With HISS, we obtain for Hg3CdS4 (P-43m) a computed VBM–CBM gap of 1.2 eV.
With HSE06 hybrid DFT, we obtain for trigonal EuMgZnN2 (P3m1, trigonal) a computed VBM–CBM gap of 0.5 eV.
Calculations on monoclinic K2NaZnB5O10 (C2/c, monoclinic) with HSE06 hybrid DFT yield a computed VBM–CBM gap of 6.0 eV.
With HSE06 hybrid DFT, we obtain for orthorhombic ZrNb3CrN5 (Imm2, orthorhombic) a computed VBM–CBM gap of 0.0 eV.
With HSE06 hybrid DFT, we obtain for n = 3 Ruddlesden-Popper Ca4Ti3O10 a computed VBM–CBM gap of 4.0 eV.
Calculations on triclinic TlAg15Ga16Se24S8 (P1, triclinic) with r2SCANh yield a computed VBM–CBM gap of 1.6 eV.
With HSE06 hybrid DFT, we obtain for Ag2SnV3S6 (P-62m) a computed VBM–CBM gap of 0.0 eV.
Calculations on CIF3 (Cmc21) with HSE06+D3 yield a computed VBM–CBM gap of 4.7 eV.
Calculations on rhombohedral KNa2TlF6 (R3, rhombohedral) with HSE06 hybrid DFT yield a computed VBM–CBM gap of 5.5 eV.
Calculations on monoclinic Cs2CaZn2Se3S (Cm, monoclinic) (at the lattice parameters of Cs2SrZn2Se3S) with r2SCAN meta-GGA yield a computed VBM–CBM gap of 2.4 eV.
Calculations on Pd3Te (I-4) with r2SCAN meta-GGA yield a computed VBM–CBM gap of 0.0 eV. Measurements on Pd3Te (phase not stated) find a band gap of 0 eV (a metal, no gap).
With GLLB-SC, we obtain for monoclinic GaAlN2 (Cm, monoclinic) (under biaxial strain of +1.5% in the (100) plane, other dimensions fixed) a computed VBM–CBM gap of 4.3 eV.
Calculations on HfSeTe (P3m1) (+1.2% uniaxial strain along [11-20]) with HSE06+D3(BJ) yield a computed VBM–CBM gap of 0.0 eV.
With HSEsol, we obtain for cubic Tl24Mg3BeCl32 (Pm-3m, cubic) a computed VBM–CBM gap of 3.2 eV.
Calculations on triclinic lithium iron(III) diphosphate (LiFeP2O7) (P-1, triclinic) with r2SCAN meta-GGA yield a computed VBM–CBM gap of 2.0 eV. In experiments on LiFeP2O7 (P21), the optical gap is 2.58 eV (single crystal, absorption edge in optical transmission).
With r2SCAN meta-GGA, we obtain for rhombohedral Ca4Rh9Ga5 (R-3m, rhombohedral) a computed VBM–CBM gap of 0.0 eV.
With r2SCAN meta-GGA, we obtain for hexagonal NaMg2RuH7 (P63/mmc, hexagonal) a computed VBM–CBM gap of 3.5 eV.
With HSE06 hybrid DFT, we obtain for monoclinic Y6BiSb2As3 (C2/m, monoclinic) a computed VBM–CBM gap of 0.0 eV.
Calculations on orthorhombic Sr6ZnGa (Cmmm, orthorhombic) with HSEsol yield a computed VBM–CBM gap of 0.0 eV.
With HSE06 hybrid DFT, we obtain for chalcopyrite AgFeSe2 (I-42d) (on the r2SCAN structure) a computed VBM–CBM gap of 1.7 eV. Experiment gives it a band gap of 0.23 eV (chalcopyrite).
Calculations on KTlGe2Br6 (R3) with HSE06 hybrid DFT yield a computed VBM–CBM gap of 3.6 eV.
With r2SCAN+rVV10, we obtain for Hf4CB (I41md) a computed VBM–CBM gap of 0.0 eV.
Calculations on the (11-20) surface of Hf2AsP (R3m) (5.5 Å film) with HSE06 hybrid DFT yield a computed VBM–CBM gap of 0.0 eV.
With HSE06 hybrid DFT, we obtain for a substitutionally disordered alloy of Hf0.233Ti0.767S3 (P21/m, monoclinic) a computed VBM–CBM gap of 1.3 eV.